DFT results

- LuCoC2 (Amm2): DFT-r2SCAN distance to the convex hull 0.0 meV atom⁻¹, atomisation energy per atom 6.44 eV per atom, total DOS at the Fermi energy 0.38 per eV per atom, Sommerfeld parameter γ from the bare DOS at EF 3.56 mJ/(mol K²), volumetric mass density 9.50 g/cc; vs measured: Sommerfeld coefficient 5.92 mJ/(mol K²) (from 1.7 to 7.7 K, from the heat capacity, on a single crystal)
- amorphous (Bi2O3)0.095(Nb2O5)0.089(TeO2)0.817: r2SCAN+rVV10 (remark: a learned potential made the glass) S_vib(300 K) 2.95 k_B per atom, zero-point vibrational energy 61.0 meV atom⁻¹
- Ba4RhAu (C2/c): r2SCAN+rVV10 distance to the convex hull 32 meV atom⁻¹, atomisation energy per atom 3.45 eV per atom, total DOS at the Fermi energy 0.55 per eV per atom, Sommerfeld parameter γ from the bare DOS at EF 7.80 mJ/(mol K²), volumetric mass density 5.39 g/cc, spin-orbit-corrected formation energy per atom -0.349 eV per atom
- HfNiCuIn (F-43m): PET-OMAD-S (machine-learned potential) min. optical phonon freq. at Γ (imag. as negative) 129.7 cm^-1, directionally averaged linear coefficient of thermal expansion (CTE) at 300 K 13.07 10⁻⁶/K, average Grüneisen parameter at 300 K 2.098, isobaric heat capacity at 300 K 98.44 J/(mol K), S at 298.15 K 152.12 J/(mol K)
- Pd4Ag4Au5 (I4/m): DFT-r2SCAN distance to the convex hull 23 meV atom⁻¹, atomisation energy per atom 3.56 eV per atom, total DOS at the Fermi energy 0.29 per eV per atom, Sommerfeld parameter γ from the bare DOS at EF 9.0 mJ/(mol K²), volumetric mass density 14.2 g/cc, spin-orbit-corrected formation energy per atom -0.099 eV per atom
- orthorhombic Cu3Ge: DFT-r2SCAN specific heat c at T = 300 K 0.381 J g⁻¹ K⁻¹, Cel 0.8 J/(mol K)
- Sc2Ir4GaAl (P4/mmm): DFT-r2SCAN distance to the convex hull 0.0 meV atom⁻¹, atomisation energy per atom 6.36 eV per atom, total DOS at the Fermi energy 0.07 per eV per atom, Sommerfeld parameter γ from the bare DOS at EF 1.36 mJ/(mol K²), volumetric mass density 13.27 g/cc, spin-orbit-corrected formation energy per atom -0.959 eV per atom
- Ru4Al3Ge (P4/mmm): PBEsol+DMFT Sommerfeld coefficient γ 15.704 mJ/(mol K²)